First-principles data

Task: estimate the HSE06 result for triclinic C10H10BiBr5N2 (space group P-1, triclinic).
Answer: computed band gap 2.26 eV

Q: What does DD-PBE0 give for monoclinic TeO2 (tellurium dioxide) (space group C2, monoclinic)?
A: The computed band gap is 4.34 eV.
When TeO2 (P41212) is measured, the band gap is 3.58 eV (powder, 295 K, diffuse reflectance).

Q: What does HSE06 give for cubic K4Li8Bi3Sb (space group Pm-3m, cubic)?
A: The computed band gap is 1.46 eV.

Task: estimate the HSE06 result for Na6Mn3Cl14 (space group P3).
Answer: computed band gap 1.80 eV

Task: estimate the M06-SX result for hexagonal molybdenum disilicide ((10-10) biaxial strain, ε_∥ = +1.6%, ε_⊥ = 0).
Answer: computed band gap 0.77 eV

Q: What does HSE06 give for Be2Hg5Te7 (space group R3m)?
A: The computed band gap is 0.37 eV.

Task: estimate the HSE06 result for tetragonal Sr3TiO5 (space group I4/mcm, tetragonal).
Answer: computed band gap 4.60 eV

Task: estimate the HSE06 result for monoclinic K2CaIBr3 (space group Cm, monoclinic) (+1% strain applied along the [010] axis).
Answer: computed band gap 4.64 eV

Task: estimate the r2SCAN result for Sc8As4PS3 (space group R-3m).
Answer: computed band gap 0.00 eV

Task: estimate the r2SCAN result for a (100)-oriented monoclinic Zn2SiF8 surface (space group C2/m, monoclinic) (8.7 Å thick).
Answer: computed band gap 5.07 eV

Task: estimate the HSEsol result for monoclinic Cu2HgSnSTe3 (space group Cm, monoclinic) (remark: doubtful).
Answer: computed band gap 0.45 eV

Task: estimate the HSE06 result for trigonal Ta2Mo3VC3 (space group P3m1, trigonal) (using the Ta2Nb3VC3 cell parameters).
Answer: computed band gap 0.00 eV

Task: estimate the PBEsol-1/2 result for MgS (space group F-43m) (on the r2SCAN structure).
Answer: computed band gap 5.35 eV

Task: estimate the HSE06 result for monoclinic Tl2PuSnTe4 (space group P2/m, monoclinic).
Answer: computed band gap 0.00 eV

Task: estimate the r2SCAN+rVV10 result for tetragonal Ga2SnSb (space group I-42d, tetragonal).
Answer: computed band gap 0.00 eV

Q: What does HISS give for orthorhombic Mo2ReSnS8 (space group Amm2, orthorhombic)?
A: The computed band gap is 0.00 eV.

Task: estimate the HSE06 result for CaMg2Cu2Sn2 (space group R-3m).
Answer: computed band gap 0.00 eV

Q: What does HSE06 give for tetragonal La2SbO2 (space group I4/mmm, tetragonal)?
A: The computed band gap is 0.00 eV.
Experiment gives La2SbO2 (anti-ThCr2Si2 type tetragonal, I4/mmm) a band gap of 0.17 eV (film, optical absorption).

Task: estimate the HSE06 result for kesterite Ag2ZnSnTe4.
Answer: computed band gap 0.90 eV

Q: What does HSE06 give for RuHBrCl6 (space group C2)?
A: The computed band gap is 1.60 eV.

Q: What does HSE06 give for trigonal Dy2TmN3 (space group P-3m1, trigonal) (remark: 4f levels left out)?
A: The computed band gap is 0.89 eV.

Task: estimate the HSE06 result for a (010)-oriented orthorhombic V2Rh3 surface (space group Immm, orthorhombic) (7.1 Å thick).
Answer: computed band gap 0.00 eV

Task: estimate the HSE06 result for NbAs2 (space group C2/m) (+3% biaxial strain in the (100) plane, other dimensions held).
Answer: computed band gap 0.00 eV
Experiment gives unstrained NbAs2 (C2/m) a band gap of 0 eV (a metal, no gap).

Q: What does TPSS give for orthorhombic Al4CO4 (aluminum tetraoxycarbide) (space group Cmc21, orthorhombic)?
A: The computed band gap is 4.00 eV.

Task: estimate the MS2 result for tetragonal RbLi2VO4 (space group I-42m, tetragonal) (using the KLi2VO4 cell parameters).
Answer: computed band gap 3.85 eV

Q: What does HSE06 give for trigonal PdPtZnTe6 (space group P312, trigonal)?
A: The computed band gap is 0.00 eV.

Q: What does r2SCAN give for orthorhombic MgFe6Al6 (space group Immm, orthorhombic)?
A: The computed band gap is 0.00 eV.

Q: What does mTASK give for C6H5ClN2O2 (space group Pc) (at 2 GPa)?
A: The computed band gap is 1.83 eV.

Task: estimate the HSE06 result for tetragonal LaNi2GeP (space group I4mm, tetragonal).
Answer: computed band gap 0.00 eV

Q: What does HSE06 give for orthorhombic BiGaO3 (space group Pnma, orthorhombic)?
A: The computed band gap is 4.00 eV.

Task: estimate the MS0 result for NbWMo2Si8 (space group P4/mmm).
Answer: computed band gap 0.00 eV

Q: What does HSE06 give for orthorhombic K2NaScAs2 (space group Ibam, orthorhombic)?
A: The computed band gap is 1.91 eV.